DFT results

Task: estimate the r2SCAN+D3(BJ)-ATM result for 8H-CSi (+1.5% uniaxial strain along [1-100]).
Answer: softest optical mode frequency at q = 0 (negative if unstable) 114.2 1/cm, mean clamped-ion dielectric constant 6.604 and zero-frequency electronic refractive index (directional average) 2.570
Experimentally, unstrained CSi (4H, P63mc) has a refractive index of 2.712. Experimentally, unstrained CSi (F-43m) has an electronic permittivity of 6.52.

Q: What does DFT (PBEsol) give for AlB2-type B₂Y?
A: The density of electronic states g(E) within roughly 0.4 eV on either side of the Fermi level is 0.353 states/eV per atom, the isotropic shear modulus μ (Hill approximation) is 161.3 GPa, the Hill-averaged Young's modulus is 369.3 GPa, the elastic tensor component C11 is 383.7 GPa, the elastic tensor component C12 is 47.03 GPa and the elastic tensor component C13 is 86.72 GPa.

Q: What does hybrid DFT (HSE06) give for orthorhombic Ba₂OS₃Sn (space group Immm, no. 71)?
A: The softest optical mode frequency at q = 0 (negative if unstable) is -48.08 1/cm.

Q: What does AM05 give for orthorhombic Ge₂TaVZr₂ (space group Immm, no. 71)?
A: The atomic volume is 17.3 Å^3/atom.

Task: estimate the MACE-MPA-0 (machine-learned potential) result for rhombohedral Ga₂HfMgO₆ (space group R3, no. 146).
Answer: softest optical mode frequency at q = 0 (negative if unstable) 119.7 1/cm

Task: estimate the DFT (r2SCAN) result for orthorhombic O₄SnZr (space group Cmmm, no. 65).
Answer: softest optical mode frequency at q = 0 (negative if unstable) 124.1 1/cm, average lattice thermal conductivity at room temperature 29.72 W/(m K) and mean phonon thermal conductivity κph at room temperature, excluding phonon-isotope scattering 30.56 W/(m K)

Task: estimate the r2SCAN+rVV10 result for a chemically disordered alloy of MoₓW₁₋ₓS₂ (x = 0.256) (space group R3m, no. 160).
Answer: alloy formation energy relative to the end members -1.2 meV atom⁻¹, regular-solution interaction parameter -0.019 eV per shared site, D_calc 6.89 g cm⁻³ and deviation from Vegard's law, (V − V_Vegard)/V_Vegard 0.1 %

Task: estimate the DFT (r2SCAN) result for orthorhombic CMn₃Si (space group Cmcm, no. 63).
Answer: imaginary dielectric function ε2 (interband only) at 0.5 eV 44, imaginary dielectric function ε2 (interband only) at 0.75 eV 37, imaginary dielectric function ε2 (interband only) at 1 eV 30, imaginary dielectric function ε2 (interband only) at 1.25 eV 27, imaginary dielectric function ε2 (interband only) at 1.5 eV 27 and imaginary dielectric function ε2 (interband only) at 2 eV 19

Q: What does hybrid DFT (HSE06) give for tetragonal Ir₂NiPt (space group I4̄m2, no. 119)?
A: The density of electronic states g(E) within roughly 0.4 eV on either side of the Fermi level is 0.764 states/eV per atom.

Task: estimate the r2SCAN+U result for triclinic CrO₆PuSr₂ (space group P1̄, no. 2).
Answer: mh* at 16° from [110] 5.2 mₑ and mh* at 17° from [11̄0] 5.7 mₑ

Q: What does r2SCAN+U give for monoclinic NiO₆Sm₂Sn (space group P2₁/c, no. 14)?
A: The n(Sm 5d) per atom summed over filled states is 1.2, the centre of gravity of the occupied Sm 5d states with respect to the top of the valence band is -2.94 eV, the n(Ni 3d) per atom summed over filled states is 8.2, the centre of gravity of the occupied Ni 3d states with respect to the top of the valence band is -2.52 eV, the n(Sn 5s) per atom summed over filled states is 0.6 and the centre of gravity of the occupied Sn 5s states with respect to the top of the valence band is -6.70 eV.

Q: What does hybrid DFT (HSE06) give for Sn substituting for Ga in CdGaSbTe (space group R3m) (1 in 7)?
A: The calculated largest energy gap near the Fermi level is 0.328 eV and the calculated energy gap between occupied and unoccupied states is 0.000 eV.

Task: estimate the DFT (r2SCAN) result for orthorhombic GeO₂ (space group Pna2₁, no. 33) (at 300 K).
Answer: median mean free path of heat-carrying phonons 18 nm, median heat-carrier speed 2.7 km s⁻¹ and median phonon scattering time for heat-carrying modes 7.1 ps

Q: What does DFT (r2SCAN) give for tetragonal Fe₄TaZr₃ (space group P4/mmm, no. 123)?
A: The highest spin moment in any atom-centred sphere is 1.49 μB.

Q: What does DFT (r2SCAN) give for monoclinic Ag₃O₈PdSc₃ (space group C2/m, no. 12)?
A: The Pugh ratio (K/G) is 3.43, the longitudinal sound velocity vL is 5.18 km s⁻¹, the speed of sound (transverse waves) is 2.38 km s⁻¹, the average sound velocity is 2.68 km s⁻¹, the Debye temperature (ΘD) is 329 K and the minimum lattice thermal conductivity κ_min is 0.94 W/(m K).

Task: estimate the DFT (LDA) result for cubic BrCs (space group Pm3̄m, no. 221) (on the lattice of TlBr).
Answer: CBM effective mass 0.43 mₑ